Electron affinity
- gallium: 0.30 eV
- germanium: 1.23 eV
- arsenic: 0.80 eV
- selenium: 2.02 eV